DFT results

MgZn₅SSe₅ (#6) / r²SCAN / mean atomic volume: 22.7 A^3/atom
La3CoBi (Cmmm) / r2SCAN+rVV10 / mean atomic volume: 29.1 A^3/atom
VO₂ (#15) / r2SCAN+U / mean atomic volume: 11.3 A^3/atom; vs measured: VO2 (P21/c): volume 9.79 Å³/atom (diffraction)
InBiTa2O8 (P-1), +1.6% biaxial strain in the (001) plane / MACE-MPA-0 (machine-learned potential) / mean atomic volume: 13.4 A^3/atom
C₅H₅NO₄S (#19) / r2SCAN+rVV10 / mean atomic volume: 9.4 A^3/atom; vs measured: volume 9.94 Å³/atom (293 K, diffraction)
Fe₄CoGa₂ (#166) / r²SCAN / mean atomic volume: 12.1 A^3/atom
CsC₆ (#194) / r²SCAN / mean atomic volume: 13.6 A^3/atom
HoMnO3 (P63cm) / r2SCANh / mean atomic volume: 12.1 A^3/atom; vs measured: volume 12.43 Å³/atom (diffraction)
MnAl (#221), +0.8% biaxial strain in the (001) plane / LDA / mean atomic volume: 12.0 A^3/atom
A-type Y2O3 (P-3m1) / BLYP / mean atomic volume: 14.3 A^3/atom; vs measured: Y2O3 (Ia-3): volume 14.89 Å³/atom (diffraction)
Ra₂SmBiO₆ (#225) / r²SCAN / mean atomic volume: 16.9 A^3/atom
Sn3Pb3S2Se4 (C2) / SOGGA / mean atomic volume: 26.0 A^3/atom